DFT results

Q: What does HSE06 hybrid DFT give for InAlP2 [P-4m2] (-0.8% uniaxial strain along [110])?
A: The calculated band gap is 2.21 eV.
Experimentally, Al0.5In0.5P (alloy, F-43m) has a smallest direct gap of 2.61 eV (film, 6e+17 carriers per cm³, p-type cladding layer in laser structure, photoreflectance).

Task: estimate the DFT (PBE) result for NaSiP [R3m].
Answer: density 2.16 g/cm³, energy above competing phases 92 meV/atom and cohesive energy 3.31 eV/atom

Task: estimate the r2SCAN meta-GGA result for AgFe(CO₃)₂ [R-3].
Answer: density 4.37 g/cm³, energy above competing phases -15 meV/atom and cohesive energy 5.29 eV/atom

Task: estimate the r2SCAN+rVV10 result for KBiFe₂O₅ [Cmc2₁].
Answer: largest atomic moment 3.48 μB, magnetisation 0.00 T and lead of parallel spins over the best other order -394 meV per magnetic atom

Q: What does a learned potential, quasi-harmonic to first order, on a structure that the potential relaxed and DFT didn't give for Nd₄N₃H [Pm-3m]?
A: The mean linear thermal expansion at 300 K by a learned potential is 9.5 10⁻⁶/K, the mean linear thermal expansion from 300 to 1000 K by a learned potential is 10.7 10⁻⁶/K, the mean Grüneisen parameter at 300 K by a learned potential is 1.65, the thermal pressure coefficient at 300 K by a learned potential is 3.51 MPa/K, the thermal expansion along a at 300 K by a learned potential is 9.5 10⁻⁶/K and the thermal expansion along b at 300 K by a learned potential is 9.5 10⁻⁶/K.

Q: What does r2SCAN+rVV10 give for Ba3As2 [Cmcm]?
A: The volume is 39.5 Å³ per atom.

Task: estimate the MACE-MPA-0 (machine-learned potential) result for wurtzite zinc(II) oxide (+1.5% strain applied along the [0001] axis) (remark: without LO-TO splitting).
Answer: highest zone-center phonon 501 cm⁻¹
In the lab, unstrained ZnO (P63mc) shows a highest zone-centre phonon of 551.7 cm⁻¹ (single crystal, 10 K, inelastic neutron scattering).

Task: estimate the HSEsol result for Sr₄SO₃ [Pm-3m].
Answer: calculated band gap 3.89 eV

Q: What does r2SCAN meta-GGA give for orthorhombic beta-lithium aluminum oxide?
A: The density is 2.72 g/cm³, the energy above competing phases is 6 meV/atom and the cohesive energy is 5.68 eV/atom.
In the lab, it shows a density of 2.685 g/cm³ (β, orthorhombic).

Q: What does DFT (PBEsol) give for Ra₃BaPt₂ [P3m1]?
A: The logarithmic mean energy of the phonons that couple is 5.5 meV and the product of λ and the phonons' mean square energy is 7 meV².

Task: estimate the r2SCAN meta-GGA result for AuInPb [F-43m].
Answer: density 10.97 g/cm³, energy above competing phases 41 meV/atom, cohesive energy 3.04 eV/atom and states at Fermi level 0.38 per eV per atom

Task: estimate the r2SCAN+U result for Na₂MnO₃ [Fddd].
Answer: largest atomic moment 2.70 μB, magnetisation 0.00 T and lead of parallel spins over the best other order -8 meV per magnetic atom